When L12 Pt3Sn (space group Pm-3m) (at 12 GPa) is calculated with PET-OMAD-S (machine-learned potential), the mean atomic volume is 15.2 Å^3/atom. As measured, Pt3Sn (Pm-3m) at ambient pressure has a volume of 16.00 Å³/atom (diffraction). When RbBr₂F (space group #129) is calculated with DFT (r2SCAN), the mean atomic volume is 30.2 Å^3/atom.